formula  symmetry  system  functional  remark  result  measured
CeB4 (cerium tetraboride)  P4/mbm  (211) surface plane  DFT-PBEsol  -  surface energy 2.34 J/m²  -
CdTe (cadmium telluride)  P6_422  -  DFT-r2SCAN  -  rms displacement along one axis (Cd, 0 K) 5.0 pm; rms displacement along one axis (Cd, 300 K) 16.2 pm; rms displacement along one axis (Te, 0 K) 4.2 pm; rms displacement along one axis (Te, 300 K) 12.4 pm  -
AlMn4Ti3  P4/mmm  -  DFT-r2SCAN  -  volume 14.5 Å³ per atom  -
TiZr2NbN2  Amm2  -  DFT-r2SCAN  -  density 6.695 g/cm³; mean distance to the nearest neighbour 2.152 Å; lattice constant a 3.186 Å; lattice constant b 7.672 Å; lattice constant c 7.129 Å; mean distance from the Nb site to its 3 nearest neighbours 2.191 Å  -
Sn3AgY5  P6_3/mcm  -  DFT-r2SCAN  -  energy of formation -0.77 eV per atom  -
CdMg2O3  Cc  electrons  r2SCAN+SOC  -  Seebeck coefficient at 600 K (doping 1e+18 per cm³) -437 μV/K; Seebeck coefficient at 600 K (doping 1e+19 per cm³) -245 μV/K; Seebeck coefficient at 600 K (doping 1e+20 per cm³) -89 μV/K  -
CuScGe  P-62m  -  HSE06+SOC  -  undoped Seebeck coefficient with scattering by density of states (300 K) -12 μV/K; undoped Seebeck coefficient with scattering by density of states (600 K) -14 μV/K; undoped Seebeck coefficient with scattering by density of states (900 K) -9 μV/K  -
CoCu2Sr2O2S2  I4/mmm  -  HSEsol  -  volume 15.1 Å³ per atom  volume = 15.68 Å³/atom (diffraction)
Ga4NiTi5  P4/mmm  -  DFT-r2SCAN  metallic, and in good metals electrons carry most of the heat  bulk over shear modulus 1.80; longitudinal sound speed 5.98 km/s; transverse sound speed 3.38 km/s; mean sound speed 3.76 km/s; Debye temperature 453 K; minimum lattice thermal conductivity 1.2 W/(m K)  -
LiGe3P3  I4/m  -  r2SCAN+rVV10  -  volume 23.2 Å³ per atom  -
FrEuCl3  P4/mbm  -  r2SCAN+rVV10  -  mean Bader basin volume (Fr) 45.2 Å³; mean Bader basin volume (Eu) 19.8 Å³; mean Bader basin volume (Cl) 35.9 Å³  -
tetragonal ZnF2(100) on cubic AlAs(110)  -  -  r2SCAN+rVV10 with HSE06 band edges  -  valence offset (film less substrate) -5.14 eV; conduction offset (film less substrate) -0.969 eV  -
ScBi3Se6  P2_1/m  -  r2SCAN+rVV10  -  calculated band gap 0.91 eV  -
RbPS3  Immm  -  SCAN+rVV10  -  calculated band gap 2.18 eV  -
rhombohedral Al4C3  R-3m  -  DFT-r2SCAN  -  electron mass (in the ab plane) 0.28 m_e; electron mass (along c) 1.1 m_e  -
VS (vanadium monosulfide)  P-6m2  -  DFT-PBEsol  -  bulk modulus 187 GPa  -